Ca$_3$MgNp$_2$N$_6$ (C2/m, monoclinic) by r2SCAN -> electron mass (along b) 0.49 m_e, electron mass (at 10° from c) 0.90 m_e, electron mass (at 10° from the normal to the bc plane) 2.6 m_e
CsSc$_{15}$In$_{14}$Hf$_6$Se$_{42}$ (R-3, rhombohedral) by r2SCAN+rVV10 -> shear modulus 14 GPa, Young's modulus 36 GPa
NaSn(C$_2$O$_4$)F·H$_2$O (P-1, triclinic) by r2SCAN+rVV10 -> gap slope with pressure -14.8 meV/GPa, theoretical gap slope with log volume 0.27 eV, theoretical least direct gap slope with log volume 1.56 eV, hydrostatic bulk modulus 18.3 GPa
C4H4BrCuO4PS (P21/c) by r2SCAN+rVV10 -> quadrupole coupling size (Br) 558 MHz, highest NQR line (Br) 280 MHz
CuSbSn (F-43m, cubic) by LDA -> volume 21.8 Å³ per atom
CaPd$_6$Bi (Amm2, orthorhombic) by HSE06 (remark: doubtful: it includes the strain energy of another functional's geometry) -> formation energy -0.56 eV per atom
SrFePuO$_6$ (P-31c, trigonal) by r2SCAN+U -> sizes of spin moments (with spin-orbit coupling, Fe) 3.96 μB, sizes of spin moments (with spin-orbit coupling, Pu) 1.10 μB, net spin moment (with spin-orbit coupling) 5.95 μB per formula unit
C$_3$H$_{10}$CdCl$_2$O$_2$S (Pna2$_1$, orthorhombic) by r2SCAN+rVV10 -> distance to the next valence band 0.00 eV
CaCoFeGe2 (I-4m2, No. 119), using the CaIrFeGe2 cell parameters by r2SCAN -> density of states within about 0.2 eV of the Fermi level 0.563 states/eV per atom, spin polarisation near the Fermi level -13.05 %, largest spin moment on one atom 2.789 μB
La$_2$BiSe (R-3m, rhombohedral) by r2SCAN+rVV10 -> mean Bader charge (La) 1.55 e, mean Bader charge (Bi) -1.60 e, mean Bader charge (Se) -1.49 e
EuPt$_2$Si$_2$ (I4/mmm, tetragonal) by r2SCAN -> plasma frequency 4.14 eV, rms Fermi velocity 4.22 ×10⁵ m/s, resistivity times mean free path 13.4 ×10⁻¹⁶ Ω m², lowest plasma frequency 3.02 eV, highest plasma frequency 4.60 eV, resistivity times mean free path along best axis 11.0 ×10⁻¹⁶ Ω m²
C$_3$H$_9$Cl$_2$PPt (P2$_1$/c, monoclinic) by r2SCAN+rVV10 -> field gradient Vzz (P) -2.58 ×10²¹ V/m², field gradient's asymmetry (P) 0.24
ZrVO$_4$ (P2/c, monoclinic), u: 9.0, double counting: following, bands: pbesol, kelvin: 600 by PBEsol+DMFT at 600 K with U = 9 eV -> magnetic ions' share of the states at the poorer edge of the gap by DMFT, taken as 0 if there is no gap or a wide band sets it 81 %
LaAl3(BO3)4 (R32), neutral Al vacancy, Al-rich by r2SCAN -> unrelaxed formation energy 14.92 eV, change of net moment 1 μB
HfSi$_2$/InGaAs$_2$(001) metal-semiconductor junction by r2SCAN -> interface energy 0.16 J/m²
BaMgBiH (P4/nmm), (100) surface, 9.4 Å film by HISS -> surface ionization energy 3.71 eV
VNi4Ga (C2/m) by r2SCAN (remark: metallic, and in good metals electrons carry most of the heat) -> bulk over shear modulus 2.67, longitudinal sound speed 6.00 km/s, transverse sound speed 3.00 km/s, mean sound speed 3.37 km/s, Debye temperature 447 K, minimum lattice thermal conductivity 1.3 W/(m K)
CrCu$_2$Pd (P4/mmm, tetragonal), fixed CrPt$_2$Pd cell by PBEsol (remark: without LO-TO splitting) -> highest zone-center phonon 203 cm⁻¹
β-Ca$_3$Al$_2$N$_4$, interstitial Al by r2SCAN with HSE06 band edges -> transition level above valence band (0/-1) 3.71 eV, transition level below conduction band (0/-1) 0.04 eV
Ba$_6$IrS$_2$I$_3$ (C2/m, monoclinic) by HSE06 -> sizes of the largest moments within atomic spheres (Ir) 0.14 μB
Sr3GeH2 (Cmcm) by PET-OMat-S (machine-learned potential) -> formation energy -0.50 eV per atom
In5P3As2 (C2) by HSE06 -> theoretical smallest direct gap 0.960 eV; vs lab value: In5P3As2 (alloy, F-43m): band gap = 0.93 eV (film, 4 K, photoluminescence)
Ca$_8$In$_2$Bi (C2/m, monoclinic) by r2SCAN -> field gradient Vzz (In) -9.06 ×10²¹ V/m², field gradient's asymmetry (In) 0.49, quadrupole coupling size (In) 169 MHz, highest NQR line (In) 27.6 MHz, field gradient Vzz (Bi) -13.1 ×10²¹ V/m², field gradient's asymmetry (Bi) 0.74
2H-VS2 (P63/mmc) by r2SCAN+rVV10 -> energy above hull 56 meV/atom, cohesive energy 4.70 eV/atom, density 3.27 g/cm³